YMn6Ge6 (space group Immm)
functional: DFT (r2SCAN)
volume: 14.6 Å³ per atom

Li$_{2}$AgAl$_{2}$ (space group No. 166)
functional: DFT (r2SCAN)
aluminum electric field gradient (V$_{zz}$): 0.79 ×10²¹ V/m²
asymmetry parameter of the electric field gradient at Al: 0.00
modulus of the aluminum nuclear quadrupole coupling e²Qq/h: 2.80 MHz
max. NQR freq. (Al): 0.840 MHz

K$_{4}$Au$_{2}$PBi (space group No. 38), uniaxial ε_[100] = +2%, ε$_{⊥}$ = 0
functional: hybrid DFT (HSE06)
average electron effective mass: 0.40 m_0

Pd$_{5}$Au$_{2}$O$_{8}$(001) surface (space group No. 2)
functional: DFT (r2SCAN)
surface energy γ: 0.95 J/m^2

K$_{2}$LiEuI$_{6}$ (space group No. 225)
functional: hybrid DFT (HSE06)
theoretical smallest direct band-gap energy E$_{g}$,dir: 0.44 eV

Pd$_{2}$Ni (space group No. 71)
functional: PBEsol+DMFT
maximum long-time d-shell magnetic moment in the paramagnetic phase: 0.753 Bohr magnetons
maximum instantaneous local moment of a d shell: 1.058 Bohr magnetons

TiV$_{3}$N$_{4}$ (space group No. 65), spin polarization neglected
functional: DFT (r2SCAN)
bulk elastic modulus: 326 GPa

Co$_{2}$Al$_{2}$Cu (space group No. 160)
functional: MACE-MPA-0 (machine-learned potential)
bulk elastic modulus: 132 GPa

Pt$_{4}$B(0001) surface (space group No. 166), 21.0 Å thick film
functional: r2SCAN+SOC
remark: doubtful: it includes the strain energy of another functional's geometry
surface energy γ: 1.37 J/m^2

In$_{0.5}$Y$_{1.5}$O$_{3}$ (space group No. 206), configurationally random alloy
functional: hybrid DFT (HSE06)
theoretical E$_{g}$^SOC: 4.49 eV
theoretical smallest direct band-gap energy E$_{g}$,dir: 4.63 eV
theoretical bowing parameter b of the energy gap: 2.40 eV
measured: Y1.5In0.5O3 (alloy, Ia-3): band gap = 4.7 eV (film, UV-vis transmission)

LaPtGaAl$_{2}$ (space group No. 107)
functional: DFT (r2SCAN)
remark: metallic, and in good metals electrons carry most of the heat
Wiedemann–Franz estimate of κ$_{e}$ at room temperature: 27 W m⁻¹ K⁻¹
Pugh's ratio B/G: 1.97
longitudinal sound velocity v$_{L}$: 4.69 km/s
transverse elastic wave velocity v$_{t}$: 2.58 km/s
average speed of sound: 2.88 km/s
T$_{Debye}$: 315 K
minimum lattice thermal conductivity κ$_{min}$: 0.74 W m⁻¹ K⁻¹

HfNbO4 (space group P2_1/c)
functional: DFT (r2SCAN)
volume: 12.3 Å³ per atom

Pu(HF$_{2}$)F$_{3}$ (space group No. 15)
functional: r2SCAN+rVV10 shifted to the HSE06 gap
optical absorption edge at 1 μm⁻¹ (direct transitions only): 4.56 eV
theoretical optical absorption onset relative to E$_{g}$: 0.64 eV
optical absorption edge at 10 μm⁻¹ (direct transitions only): 6.88 eV
direct absorption coefficient at 589 nm: 0.00 per μm
ideal PCE at 0.5 μm absorber thickness (direct transitions only): 0.0 %

Rb3AsSe4 (space group I-43m)
functional: DFT-PBEsol
directional harmonic mean hole mass ⟨1/m$_{h}$*⟩⁻¹: 1.442 m_0
elastic stiffness constant C$_{11}$: 29.63 GPa
elastic stiffness constant C$_{12}$: 5.48 GPa
elastic stiffness constant C$_{44}$: -3.13 GPa

Ti$_{2}$Fe$_{2}$Co$_{2}$InGa (space group No. 115)
functional: DFT (r2SCAN)
unscreened Drude plasma energy: 2.24 eV
lowest principal unscreened plasma frequency: 1.63 eV
energy of the lowest plasmon mode: 15.08 eV
fraction of incident sunlight absorbed by an opaque specimen: 45 %
T$_{lum}$ (film thickness 10 nm): 22 %
hyperbolic bandwidth: 0.00 eV

Y7In3N2 (space group Cmmm)
functional: hybrid DFT (HSE06)
theoretical electronic band gap: 0.00 eV